DFT results

[r2SCAN] Ag2BiNbO6 (space group R3): magnetic moment = 0.0 μB/atom
[r2SCAN] Li2Ni5TiO8 (space group Immm) (remark: the magnetic order is undecided): magnetic moment = 0.1 μB/atom
[BEEF-vdW] Sr2CoO3 (space group Immm, #71): magnetic moment = 0.3 μB/atom
[r2SCAN] LiPa2O5 (space group C2/c, #15): magnetic moment = 0.1 μB/atom
[r2SCAN] ZrFePb2O6 (space group Fm-3m, #225): magnetic moment = 0.3 μB/atom
[r2SCAN] VMoC (space group C2/m, #12) (remark: the magnetic order is undecided): magnetic moment = 0.0 μB/atom
[PBEsol] VPt3 (space group Pm-3m), +3% biaxial strain in the (001) plane, other dimensions held: magnetic moment = 0.3 μB/atom [observed: unstrained VPt3 (Pm-3m): saturation moment per atom 0.025 μB (4.2 K, high-field magnetization to 150 kOe)]
[r2SCAN] SrLaAlO4 (LSAO) (space group P4_2/nmc, #137): magnetic moment = 0.0 μB/atom